Calculated properties

[DFT-LDA] Ba₂CaS₃ in P3̄m1: cell volume per atom = 27.8 Å³/atom
[r2SCANh] AsNa₂O₄Y in P2/m: cell volume per atom = 12.8 Å³/atom
[r2SCAN meta-GGA] ordered K₂S₀.₅Se₀.₅ in R3̄m: cell volume per atom = 35.8 Å³/atom
[r2SCAN+D3(BJ)] HfSnTe₄ in P3̄m1, P = 2 GPa: cell volume per atom = 29.8 Å³/atom
[PET-MAD-S 1.6 (machine-learned potential)] CSZr₂ MAX phase: cell volume per atom = 15.5 Å³/atom [lab value: volume = 15.12 Å³/atom (diffraction)]
[r2SCAN meta-GGA] InNi₁₄Zn in Amm2: cell volume per atom = 11.2 Å³/atom
[r2SCAN meta-GGA] AsCuGeZr in P4/nmm: cell volume per atom = 16.6 Å³/atom
[vdW-DF] In₂O₇Ti₂ in C2/m, (001) plane strained biaxially by +2%: cell volume per atom = 14.9 Å³/atom
[PET-OMat-S (machine-learned potential)] MgCo6GaC2 in Fm-3m, +3% uniaxial strain along [111]: cell volume per atom = 10.7 Å³/atom
[r2SCAN meta-GGA] LiMg₆Rh in I4/mmm: cell volume per atom = 19.0 Å³/atom
[r2SCAN+rVV10] Rb2GeCl5F in I4mm: cell volume per atom = 25.4 Å³/atom
[r2SCAN+rVV10] C₁₄H₁₀N₄O₆Zn in P1̄: cell volume per atom = 10.2 Å³/atom [lab value: volume = 10.80 Å³/atom (150 K, diffraction)]